{"compound": "La2YB6", "space_group": "R-3m, #166", "method": "GGA-PBEsol", "mean atomic volume [Å³ per atom]": 12.9}
{"compound": "BiSe2", "space_group": "C2/m", "system": "sheet, 2 layers", "method": "r2SCAN+D3(BJ)", "cleavage energy Ecl [J/m²]": 0.53}
{"compound": "ordered HfTaTe0.5Se0.5", "space_group": "Imma, #74", "method": "r2SCAN-L", "remark": "doubtful: it includes the strain energy of another functional's geometry", "energy relative to the composition-weighted average of HfTaSe and HfTaTe in their P4/nmm forms [meV/atom]": -4.562}
{"compound": "V2O5", "space_group": "Fdd2, #43", "method": "HSE", "calculated smallest valence-to-conduction band separation at the same k-point [eV]": 4.36, "calculated band gap in the presence of spin-orbit coupling [eV]": 4.34, "experiment": "V2O5 (Pmmn): smallest direct gap 2.3 eV (powder, diffuse reflectance); V2O5 (orthorhombic layered (Pmmn)): optical gap 2.38 eV (optical reflectance)"}
{"compound": "B2 PbTe", "method": "r2SCAN+rVV10", "avg. Bader charge (Pb) [e]": 0.73, "avg. Bader charge (Te) [e]": -0.73}
{"compound": "ordered FeAl0.25Ga0.75Ge", "space_group": "I4mm, #107", "method": "GGA-PBEsol", "DOS within ~0.4 eV of EF [states/eV per atom]": 0.622, "G_VRH [GPa]": 84.96, "isotropic Young's modulus in the Voigt–Reuss–Hill (VRH) scheme [GPa]": 213.1, "highest Γ-point phonon frequency of the simulation cell [cm-1]": 361.4, "energy relative to the composition-weighted average of FeAlGe and FeGaGe in their P4/nmm forms [meV/atom]": -0.098, "Poisson's ratio from the Hill-averaged bulk and shear moduli": 0.254}
{"compound": "Sn2O(C4O4)·H2O", "space_group": "C2/m, #12", "method": "r2SCAN+rVV10", "mean atomic volume [Å³ per atom]": 12.2, "experiment": "volume 12.73 Å³/atom (diffraction)"}
{"compound": "SrIn2I4", "space_group": "C2/m", "system": "at 1 GPa", "method": "r²SCAN", "calculated Eg (direct) [eV]": 2.679}
{"compound": "ordered CdS0.2Se0.2Te0.6", "space_group": "R3m, #160", "method": "r2SCAN+D3(BJ)-ATM", "ΔEf [eV per atom]": -0.61}
{"compound": "Cu2AgVTe4", "space_group": "P-42m", "method": "r²SCAN", "ΔEf [eV per atom]": -0.28}
{"compound": "HfNb2MoC4", "space_group": "C2/m, #12", "method": "r²SCAN", "cell length a [Å]": 10.50, "b-axis lattice constant [Å]": 3.166, "cell length c [Å]": 5.516, "density ρ [g/cc]": 9.348, "⟨dNN⟩ [Å]": 2.213, "cell angle beta (conventional cell) [deg]": 99.99}
{"compound": "Mg2HgCdS4", "space_group": "I-42m", "method": "r²SCAN", "ab-plane hole mass [m_0]": 0.99, "hole effective mass along c [m_0]": 1.4}